RuZnLaBaO6 (No. 1)
functional: DFT-r2SCAN
first-order pressure coefficient of the electronic gap: -9.5 meV/GPa
calculated V(dE_g/dV): 1.42 eV
calculated direct-gap volume deformation potential aV: 1.01 eV
relative change in magnetic moment per unit volumetric strain, (dM/M)/(dV/V): 0.14
bulk modulus: 150 GPa

RuTiBaO6 (No. 149)
functional: DFT-r2SCAN
first-order pressure coefficient of the electronic gap: 8.7 meV/GPa
calculated V(dE_g/dV): -0.71 eV
calculated direct-gap volume deformation potential aV: -0.77 eV
relative change in magnetic moment per unit volumetric strain, (dM/M)/(dV/V): 0.16
bulk modulus: 81.8 GPa

NiCuSbS3 (No. 19)
functional: DFT-r2SCAN
first-order pressure coefficient of the electronic gap: -20.8 meV/GPa
calculated V(dE_g/dV): 1.13 eV
calculated direct-gap volume deformation potential aV: 1.13 eV
bulk modulus: 54.1 GPa

Rb2(NH3)2C2 (No. 12)
functional: DFT-r2SCAN
first-order pressure coefficient of the electronic gap: 79.0 meV/GPa
calculated V(dE_g/dV): -1.30 eV
calculated direct-gap volume deformation potential aV: -1.27 eV
bulk modulus: 16.4 GPa

MnZnY2O6 (No. 14)
functional: r²SCAN+U
first-order pressure coefficient of the electronic gap: 17.8 meV/GPa
calculated V(dE_g/dV): -3.35 eV
calculated direct-gap volume deformation potential aV: -4.20 eV
relative change in magnetic moment per unit volumetric strain, (dM/M)/(dV/V): 0.41
bulk modulus: 189 GPa

ZnCdS2 (No. 8)
functional: DFT-r2SCAN
first-order pressure coefficient of the electronic gap: 43.1 meV/GPa
calculated V(dE_g/dV): -2.95 eV
calculated direct-gap volume deformation potential aV: -2.95 eV
bulk modulus: 68.6 GPa
experimental value: Cd0.5Zn0.5S (alloy): pressure slope of the gap = 53 meV/GPa

cesium hexahydroperoxostannate (No. 147)
functional: r²SCAN+rVV10
first-order pressure coefficient of the electronic gap: 19.8 meV/GPa
calculated V(dE_g/dV): -0.56 eV
calculated direct-gap volume deformation potential aV: -0.69 eV
bulk modulus: 28.4 GPa

Fe2K3Cl9 (No. 164)
functional: r²SCAN+U+rVV10
first-order pressure coefficient of the electronic gap: -7.4 meV/GPa
calculated V(dE_g/dV): 0.19 eV
calculated direct-gap volume deformation potential aV: 0.65 eV
relative change in magnetic moment per unit volumetric strain, (dM/M)/(dV/V): 0.06
bulk modulus: 26.4 GPa

Hg2SnS2Br2 (P21/c)
functional: r²SCAN+rVV10
first-order pressure coefficient of the electronic gap: -52.4 meV/GPa
calculated V(dE_g/dV): 1.25 eV
calculated direct-gap volume deformation potential aV: 1.22 eV
bulk modulus: 23.8 GPa

corundum-type Ta2Mg4O9
functional: DFT-r2SCAN
first-order pressure coefficient of the electronic gap: 4.4 meV/GPa
calculated V(dE_g/dV): -0.71 eV
calculated direct-gap volume deformation potential aV: -0.57 eV
bulk modulus: 163 GPa

cobalt(II) chromate (No. 62)
functional: r²SCAN+U
first-order pressure coefficient of the electronic gap: -50.0 meV/GPa
calculated V(dE_g/dV): 1.85 eV
calculated direct-gap volume deformation potential aV: 1.99 eV
relative change in magnetic moment per unit volumetric strain, (dM/M)/(dV/V): 0.01
bulk modulus: 36.9 GPa

Ti8NaO13 (No. 1)
functional: r²SCAN+U
first-order pressure coefficient of the electronic gap: -28.8 meV/GPa
calculated V(dE_g/dV): 4.12 eV
calculated direct-gap volume deformation potential aV: 4.06 eV
relative change in magnetic moment per unit volumetric strain, (dM/M)/(dV/V): 0.84
bulk modulus: 143 GPa

Au2KRb3As2 (No. 6)
functional: r²SCAN+rVV10
first-order pressure coefficient of the electronic gap: -27.7 meV/GPa
calculated V(dE_g/dV): 0.62 eV
calculated direct-gap volume deformation potential aV: 0.62 eV
bulk modulus: 22.3 GPa

Ag2MgGeS4 (Pmn21)
functional: DFT-r2SCAN
first-order pressure coefficient of the electronic gap: 45.7 meV/GPa
calculated V(dE_g/dV): -2.64 eV
calculated direct-gap volume deformation potential aV: -2.64 eV
bulk modulus: 57.7 GPa

bismuth(III) telluride (No. 42)
functional: r²SCAN+rVV10
first-order pressure coefficient of the electronic gap: -135 meV/GPa
calculated V(dE_g/dV): 3.48 eV
calculated direct-gap volume deformation potential aV: 3.48 eV
bulk modulus: 25.7 GPa
experimental value: Bi2Te3 (R-3m): pressure slope of the gap = -20 meV/GPa; Bi2Te3 (alpha, rhombohedral tetradymite, R-3m): bulk modulus = 32.5 GPa

Cr3Al2CoS8 (No. 160)
functional: DFT-r2SCAN
first-order pressure coefficient of the electronic gap: 15.2 meV/GPa
calculated V(dE_g/dV): -1.45 eV
calculated direct-gap volume deformation potential aV: -1.71 eV
relative change in magnetic moment per unit volumetric strain, (dM/M)/(dV/V): 0.50
bulk modulus: 95.9 GPa